Computed values

According to r2SCAN meta-GGA, Sr3Ge2O7 (space group I4/mmm) has an ω_LO,max of 715 cm-1.

According to r2SCAN meta-GGA, ferruccite (NaBF4) (space group Cmcm) (at 1.5 GPa) has a cell volume per atom of 11.1 A^3/atom. In the lab, NaBF4 (Cmcm) at ambient pressure shows a volume of 12.11 Å³/atom (diffraction).